## Ni2InSn3 (Pn-3m)
DFT-PBEsol results
volume: 19.5 Å³ per atom

## FeO4 (I-42m), at 6 GPa
r²SCAN+rVV10 results
volume: 10.7 Å³ per atom

## lithium tetrachlorogallate (P2$_1$/c, #14)
DFT-r2SCAN results
volume: 24.7 Å³ per atom

## Sn3As4 (P-43m)
PET-OMat-S (machine-learned potential) results
volume: 29.1 Å³ per atom

## KNaSe (P4/nmm, #129)
DFT-r2SCAN results
volume: 28.8 Å³ per atom
measured: KNaSe (Pnma): volume 28.00 Å³/atom (diffraction)

## Pd$_2$InGa (Fm-3m, #225)
DFT-r2SCAN results
volume: 16.1 Å³ per atom

## thorium diselenide (Pnma, #62)
r²SCAN+rVV10 results
volume: 25.4 Å³ per atom
measured: volume 25.41 Å³/atom (diffraction)

## Cs$_2$K$_2$Mg$_4$Sb$_3$As (I4mm, #107)
SCAN results
volume: 33.5 Å³ per atom

## FrH (Pm-3m)
r²SCAN+rVV10 results
volume: 29.3 Å³ per atom

## Cd$_4$Se$_3$O (P-43m, #215)
PET-OMat-S (machine-learned potential) results
volume: 26.1 Å³ per atom

## Hf$_3$Ta$_2$WN$_6$ (P3m1, #156), +3% uniaxial strain along [11-20]
DFT-PBEsol results
volume: 10.9 Å³ per atom

## HfTiAg$_2$ (P4mm, #99)
TPSS results
volume: 18.0 Å³ per atom

## EuThF$_6$ (Cmme, #67)
DFT-r2SCAN results
volume: 16.3 Å³ per atom

## PTO (R-3, #148)
DFT-r2SCAN results
volume: 16.4 Å³ per atom
measured: PbTiO3 (P4mm): volume 12.63 Å³/atom (diffraction)

## Zr$_2$Te$_3$ (R-3c, #167)
r²SCAN+rVV10 results
volume: 29.4 Å³ per atom

## thenardite-type cadmium orthosilicate
r²SCAN+rVV10 results
volume: 12.4 Å³ per atom

## SrS3O10 (P21/c)
DFT-r2SCAN results
volume: 15.2 Å³ per atom

## Ba$_2$Zn$_4$AlGaPb$_2$ (Amm2, #38)
DFT-PBEsol results
volume: 24.0 Å³ per atom

## BaSrPdAg$_3$Ga$_4$ (I2$_1$2$_1$2$_1$, #24)
DFT-PBEsol results
volume: 21.5 Å³ per atom

## C$_4$Br$_2$F$_6$Te (C2/c, #15)
HSE06+D3 results
volume: 19.3 Å³ per atom

## Al$_2$Te$_2$S$_3$ (C2/m, #12)
PBEsol+D3 results
remark: doubtful: it relaxed to a cell whose proportions differ from the given one's by over 8%
volume: 24.3 Å³ per atom

## Ta$_2$GaC MAX phase, +2.4% biaxial strain in the (0001) plane
r²SCAN+rVV10 results
volume: 14.4 Å³ per atom

## PbMg$_8$Si$_7$F$_{48}$ (P1, #1)
DFT-r2SCAN results
volume: 11.1 Å³ per atom

## Mg$_3$Y (Pm-3m, #221)
DFT-HSE06 results
volume: 25.5 Å³ per atom